DFT results

r2SCAN+rVV10 gives ordered CaTe0.25S0.75 (space group No. 11) a formation energy of -2.30 eV per atom.

r2SCAN+rVV10 predicts that W2MoTe2Se4 (space group No. 187) has a mean Bader basin volume (W) of 14.6 Å³, a mean Bader basin volume (Mo) of 15.4 Å³, a mean Bader basin volume (Te) of 28.2 Å³ and a mean Bader basin volume (Se) of 26.2 Å³.

r2SCAN predicts that B-niobium(V) oxide (space group No. 15) has a shear modulus of 63.5 GPa, a Young's modulus of 162 GPa, a Poisson ratio of 0.28, a density of 5.22 g/cm³, a hydrostatic bulk modulus of 110 GPa and a universal anisotropy index of 0.79. In the lab, it shows a density of 5.29 g/cm³ (B, X-ray). In the lab, Nb2O5 (P2/m) shows a shear modulus of 58.5 GPa (polycrystal, 295 K, sonic resonance) and a Poisson's ratio of 0.32 (polycrystal, 295 K, sonic resonance). In the lab, Nb2O5 (phase not stated) shows a Young's modulus of 180 GPa (298 K).

r2SCAN gives a random alloy of Nb2Ga0.5Sn0.5C (space group P63/mmc) a volume of 15.2 Å³ per atom.

r2SCAN with HSE06 band edges gives an Er_Ca center in triclinic CaSi2O5 (Wyckoff 2i, x = 0.32, y = 0.96, z = 0.32, growth conditions giving the defect its lowest formation energy) a formation energy with Fermi level at valence band top (charge +1) of -3.76 eV, a formation energy with Fermi level at valence band top (charge -1) of 8.65 eV, a formation energy with Fermi level at valence band top (charge -2) of 15.30 eV and a formation energy with Fermi level at valence band top (charge -3) of 22.04 eV.

r2SCAN predicts that VMnNi2Sb2 (space group No. 216) has a net magnetic moment of 1.00 μB per atom.

r2SCAN predicts that Zr4C2ON (space group No. 10) has a bulk modulus of 230 GPa.

r2SCAN predicts that DyTaO4 (space group P2/c) (at 600 K) has a lattice thermal conductivity within one 100 nm grain (a) of 3.3 W/(m K), a lattice thermal conductivity within one 100 nm grain (b) of 2.4 W/(m K) and a lattice thermal conductivity within one 100 nm grain (c) of 3.3 W/(m K).

r2SCAN predicts that Y5MgSe6 (space group No. 12) has a permittivity at 633 nm (ε1) of -5.0 and a permittivity at 633 nm (ε2) of 2.9.

PBE0 gives a S_Br center in hexagonal lanthanum bromide (sublattice concentration 1/18) (remark: doubtful) a computed widest gap near the Fermi level of 2.590 eV. As measured, undoped LaBr3 (P63/m) has a band gap of 5.9 eV.

r2SCAN+rVV10 with HSE06 band edges predicts that a Sn_Ag center in Ag2BeSnSe4 (space group No. 82) (2a site (0, 0, 0), most favorable growth conditions for the defect) (remark: further charges may be stable) has a formation energy with Fermi level at valence band top (charge +3) of 0.66 eV, a formation energy with Fermi level at valence band top (charge +2) of 0.61 eV, a formation energy with Fermi level at valence band top (charge +1) of 0.70 eV, a formation energy with Fermi level at valence band top (charge 0) of 2.09 eV and a formation energy with Fermi level at valence band top (charge -1) of 3.45 eV.

HSE06 gives ordered Ba0.5Sr0.5ZnOSe(11-20) surface (space group No. 156) (top layer BaSrZn2O2Se2, then BaSrZn2O2Se2, from the bulk band edges) a surface electron affinity of 1.76 eV.

MS0 predicts that an As_S center (site 1 of 4) in ZrTaMo2S8 (space group No. 187) (sublattice concentration 1/32) has a density of states within about 0.4 eV of the Fermi level of 0.288 states/eV per atom.

r2SCAN gives Nb6ZnSn (space group No. 65) a width of hyperbolic range of 0.00 eV and a mean interband ε2 from 800 to 2500 nm of 47.

rVV10 gives alpha-GeSe (space group Pnma) a formation energy of -0.26 eV per atom. As measured, GeSe (Pnma) has a formation enthalpy of -50.3 kJ/mol (298.15 K).

r2SCAN gives LaCeH4 (space group No. 123) a net magnetic moment of 0.00 μB per atom.

r2SCAN predicts that Sr2CrPaS6 (space group No. 14) has a mean electron effective mass of 8.70 electron masses.

r2SCAN gives CsTa(PO4)2 (space group No. 12) an energy above hull of 0.0 meV/atom, a cohesive energy of 5.87 eV/atom, a density of 4.12 g/cm³ and a formation energy with spin-orbit coupling of -2.686 eV/atom.

HSE06+SOC gives Ag2Bi2O2SeS (space group No. 99) a undoped conductivity over relaxation time (a, 600 K) of 0.00085 ×10¹⁸ per Ω m s, a undoped conductivity over relaxation time (a, 900 K) of 0.035 ×10¹⁸ per Ω m s, a undoped conductivity over relaxation time (c, 600 K) of 0.00038 ×10¹⁸ per Ω m s and a undoped conductivity over relaxation time (c, 900 K) of 0.012 ×10¹⁸ per Ω m s.

r2SCAN gives La2Pt3ZnGa4 (space group No. 115) a computed band gap of 0.00 eV.

r2SCAN+rVV10 predicts that BaAl2AuZn (space group I4mm) has a volume of 22.3 Å³ per atom.

r2SCAN predicts that Ag2Au3Sn2 (space group P-1) has a states at the Fermi level of 0.29 per eV per atom.

r2SCAN gives Nb3AsP6O24 (space group No. 146) a distance to the next valence band of 1.09 eV.

r2SCAN predicts that the (11-2) surface of yavapaiite-type BaGe(PO4)2 (space group C2/m) has a surface energy of 0.69 J/m².